DFT results

r²SCAN gives monoclinic Sc2Fe12P7 (Pm, No. 6) (remark: metallic, and in good metals electrons carry most of the heat) a T_Debye of 489 K and a κ_min of 1.3 W/(m·K).
In experiments on EuTe (Fm-3m), the Debye temperature is 189 K (single crystal, from elastic constants, from ultrasonic elastic constants at 77.6 K). r²SCANh gives rocksalt EuTe a T_Debye of 195 K.
Measurements on Ba4Cu3Ge20 (Pm-3n) find a Debye temperature of 283 K (clathrate, X-ray powder diffraction). HSE06+D3 predicts that Ba4Cu3Ge20 clathrate (remark: perhaps far from converged in the k-mesh) has a T_Debye of 270 K.
As measured, NiF2 (P42/mnm) has a Debye temperature of 461.9 K (rutile, 300 K, from elastic constants, from Hill average sound velocities at room temperature, ultrasonic pulse). r²SCANh predicts that rutile-type NiF2 has a T_Debye of 457 K.
Experimentally, CuInS2 (I-42d) has a Debye temperature of 273 K (roquesite, extrapolated to 0 K). HSEsol predicts that chalcopyrite CuInS2 has a T_Debye of 294 K.